Table 8. Ionization potential of some elements
Element	IE (eV)
manganese	7.43
iron	7.90
cobalt	7.88
nickel	7.64
copper	7.73
zinc	9.39